{"formula": "monoclinic VHfO4", "sg": "P2/c", "xc": "r2SCAN+U", "Neel temperature [K]": 5.2, "mean field temperature [K]": 6.7, "Curie Weiss temperature [K]": 1.4, "magnon bandwidth [meV]": 4.9, "fastest magnon speed [km/s]": 1.1, "slowest magnon speed [km/s]": 0.77}
{"formula": "tetragonal MoNiSr2O6", "sg": "I4/m", "xc": "r2SCAN+U", "Neel temperature [K]": 43, "mean field temperature [K]": 59, "Curie Weiss temperature [K]": -75, "magnon bandwidth [meV]": 17, "fastest magnon speed [km/s]": 12, "expt.": "Néel temperature 71 K"}
{"formula": "rhombohedral CrAgS2", "sg": "R-3m", "xc": "r2SCAN", "Neel temperature [K]": 62, "mean field temperature [K]": 122, "Curie Weiss temperature [K]": 94, "magnon bandwidth [meV]": 36, "fastest magnon speed [km/s]": 2.6, "slowest magnon speed [km/s]": 0.69, "expt.": "CrAgS2 (R3m): Néel temperature 41.6 K (by neutron diffraction and magnetic susceptibility, on a polycrystal), Curie-Weiss temperature -55 K"}
{"formula": "rutile-type VF2", "xc": "r2SCAN+U", "Neel temperature [K]": 4.1, "mean field temperature [K]": 30, "Curie Weiss temperature [K]": -20, "expt.": "Néel temperature 7 K (transition to incommensurate spiral structure along c), Curie-Weiss temperature -80 K (tetragonal)"}
{"formula": "orthorhombic CoCl2·H2O", "sg": "Pna21", "xc": "r2SCAN+U+rVV10", "Neel temperature [K]": 13, "mean field temperature [K]": 28, "Curie Weiss temperature [K]": 25, "magnon bandwidth [meV]": 7.8, "fastest magnon speed [km/s]": 0.52, "slowest magnon speed [km/s]": 0.18}
{"formula": "Sr3LuCrO6", "sg": "R-3c", "xc": "r2SCAN+U", "Neel temperature [K]": 9.2, "mean field temperature [K]": 25, "Curie Weiss temperature [K]": -29, "magnon bandwidth [meV]": 4.5, "fastest magnon speed [km/s]": 3.6, "slowest magnon speed [km/s]": 0.74}
{"formula": "cubic MoCoRa2O6", "sg": "Fm-3m", "xc": "r2SCAN+U", "Neel temperature [K]": 20, "mean field temperature [K]": 27, "Curie Weiss temperature [K]": -30, "magnon bandwidth [meV]": 5.0}
{"formula": "BiFeF6", "sg": "R-3", "xc": "r2SCAN+U", "Neel temperature [K]": 14, "mean field temperature [K]": 18, "Curie Weiss temperature [K]": -27, "magnon bandwidth [meV]": 2.3, "fastest magnon speed [km/s]": 1.6, "slowest magnon speed [km/s]": 1.2}
{"formula": "orthorhombic CuGd2KS4", "sg": "Cmcm", "xc": "r2SCAN", "Neel temperature [K]": 8.4, "mean field temperature [K]": 13, "Curie Weiss temperature [K]": -18, "magnon bandwidth [meV]": 1.1, "fastest magnon speed [km/s]": 0.53, "slowest magnon speed [km/s]": 0.26}
{"formula": "tetragonal MnZrAs2O8", "sg": "I-4m2", "xc": "r2SCAN+U", "Neel temperature [K]": 7.8, "mean field temperature [K]": 14, "Curie Weiss temperature [K]": -18, "magnon bandwidth [meV]": 1.7, "fastest magnon speed [km/s]": 1.2, "slowest magnon speed [km/s]": 0.17}
{"formula": "monoclinic WCuCa2O6", "sg": "P21/c", "xc": "r2SCAN+U", "Neel temperature [K]": 13, "mean field temperature [K]": 23, "Curie Weiss temperature [K]": -25, "magnon bandwidth [meV]": 12, "fastest magnon speed [km/s]": 12, "slowest magnon speed [km/s]": 3.5}
{"formula": "Zr3V2Ge3", "sg": "P63/mcm", "xc": "r2SCAN", "remark": "The state that began with all its spins parallel has lost its moments, and lies 117 meV per spin above this order in r2SCAN, which is far less than parallel spins do in the model. So its spins don't follow the model, and none of these values can be relied on", "Neel temperature [K]": 924, "mean field temperature [K]": 1360, "Curie Weiss temperature [K]": -471, "magnon bandwidth [meV]": 698, "fastest magnon speed [km/s]": 160}
{"formula": "Gd2CF2", "sg": "P-3m1", "xc": "r2SCAN", "Neel temperature [K]": 16, "mean field temperature [K]": 33, "Curie Weiss temperature [K]": -2.6, "magnon bandwidth [meV]": 3.9, "fastest magnon speed [km/s]": 0.73, "slowest magnon speed [km/s]": 0.23}
{"formula": "triclinic W2AlFeO8", "sg": "P-1", "xc": "r2SCAN", "Neel temperature [K]": 284, "mean field temperature [K]": 447, "magnon bandwidth [meV]": 350, "fastest magnon speed [km/s]": 20, "slowest magnon speed [km/s]": 7.6}
{"formula": "trigonal VSnTlBr6", "sg": "P312", "xc": "r2SCAN+U+rVV10", "Neel temperature [K]": 247, "mean field temperature [K]": 501, "Curie Weiss temperature [K]": 501, "magnon bandwidth [meV]": 194}
{"formula": "rhombohedral V2TiAlO6", "sg": "R3", "xc": "r2SCAN+U", "Neel temperature [K]": 89, "mean field temperature [K]": 147, "Curie Weiss temperature [K]": 86, "magnon bandwidth [meV]": 65, "fastest magnon speed [km/s]": 3.6}
{"formula": "triclinic SnCoF4", "sg": "P-1", "xc": "r2SCAN+U", "Neel temperature [K]": 28, "mean field temperature [K]": 49, "Curie Weiss temperature [K]": -51, "magnon bandwidth [meV]": 8.8, "fastest magnon speed [km/s]": 3.7, "slowest magnon speed [km/s]": 1.4}
{"formula": "monoclinic W2TaAlO8", "sg": "P2/c", "xc": "r2SCAN", "Neel temperature [K]": 155, "mean field temperature [K]": 841, "Curie Weiss temperature [K]": -1040, "magnon bandwidth [meV]": 280, "fastest magnon speed [km/s]": 120, "slowest magnon speed [km/s]": 23}
{"formula": "rhombohedral TcSnF6", "sg": "R-3", "xc": "r2SCAN", "Neel temperature [K]": 3.3, "mean field temperature [K]": 4.2, "Curie Weiss temperature [K]": -7.3, "magnon bandwidth [meV]": 0.99, "fastest magnon speed [km/s]": 0.78, "slowest magnon speed [km/s]": 0.38}
{"formula": "tetragonal MnSr2S2F2", "sg": "P-4m2", "xc": "r2SCAN", "Neel temperature [K]": 190, "mean field temperature [K]": 464, "Curie Weiss temperature [K]": -466, "magnon bandwidth [meV]": 50, "fastest magnon speed [km/s]": 21, "slowest magnon speed [km/s]": 0.77}
{"formula": "tetragonal NbCu2LaBa2O8", "sg": "I4/mcm", "xc": "r2SCAN", "Neel temperature [K]": 200, "mean field temperature [K]": 350, "Curie Weiss temperature [K]": -296, "magnon bandwidth [meV]": 399, "fastest magnon speed [km/s]": 130}
{"formula": "orthorhombic FeSc2Si2", "sg": "Immm", "xc": "r2SCAN", "Neel temperature [K]": 312, "mean field temperature [K]": 426, "magnon bandwidth [meV]": 155}
{"formula": "MgFeP2O7", "sg": "P-1", "xc": "r2SCAN+U", "Neel temperature [K]": 2.5, "mean field temperature [K]": 9.4, "Curie Weiss temperature [K]": -12}
{"formula": "tetragonal ZnFe4Zr5", "sg": "P4/mmm", "xc": "r2SCAN", "remark": "With all its spins parallel, the crystal lies 12 meV per spin above this order in r2SCAN, which is far less than in the model. So its spins don't follow the model, and none of these values can be relied on", "Neel temperature [K]": 524, "mean field temperature [K]": 721, "Curie Weiss temperature [K]": 555}
{"formula": "tetragonal Pt2IrV3", "sg": "P4/mmm", "xc": "r2SCAN", "remark": "The state that began with all its spins parallel has lost its moments, and lies 20 meV per spin above this order in r2SCAN, which is far less than parallel spins do in the model. So its spins don't follow the model, and none of these values can be relied on", "Neel temperature [K]": 181, "mean field temperature [K]": 347, "magnon bandwidth [meV]": 209, "fastest magnon speed [km/s]": 50}
{"formula": "MgRhAsO6", "sg": "P-31c", "xc": "r2SCAN", "Neel temperature [K]": 382, "mean field temperature [K]": 626, "Curie Weiss temperature [K]": 593, "magnon bandwidth [meV]": 241, "fastest magnon speed [km/s]": 14, "slowest magnon speed [km/s]": 2.9}
{"formula": "V2Te", "sg": "P4/nmm", "xc": "r2SCAN", "Neel temperature [K]": 178, "mean field temperature [K]": 280, "Curie Weiss temperature [K]": -308, "magnon bandwidth [meV]": 302}
{"formula": "orthorhombic ScMnRbS3", "sg": "Cmcm", "xc": "r2SCAN", "Neel temperature [K]": 169, "mean field temperature [K]": 384, "Curie Weiss temperature [K]": -496, "magnon bandwidth [meV]": 48, "fastest magnon speed [km/s]": 28}
{"formula": "monoclinic V2ZrF8", "sg": "C2/m", "xc": "r2SCAN+U", "Neel temperature [K]": 12, "mean field temperature [K]": 116, "Curie Weiss temperature [K]": -144, "magnon bandwidth [meV]": 17, "fastest magnon speed [km/s]": 5.2, "slowest magnon speed [km/s]": 1.1}
{"formula": "trigonal RhK2F6", "sg": "P-3m1", "xc": "r2SCAN", "Neel temperature [K]": 3.6, "mean field temperature [K]": 10, "Curie Weiss temperature [K]": -8.9, "magnon bandwidth [meV]": 5.4, "fastest magnon speed [km/s]": 3.4, "slowest magnon speed [km/s]": 0.82}
{"formula": "tetragonal Cr2MoV3", "sg": "P4/mmm", "xc": "r2SCAN", "Neel temperature [K]": 851, "mean field temperature [K]": 1380, "Curie Weiss temperature [K]": -2190, "magnon bandwidth [meV]": 656, "fastest magnon speed [km/s]": 120}
{"formula": "orthorhombic In2MnTeO8", "sg": "Cmmm", "xc": "r2SCAN+U", "Neel temperature [K]": 5.5, "mean field temperature [K]": 15, "Curie Weiss temperature [K]": -8.2}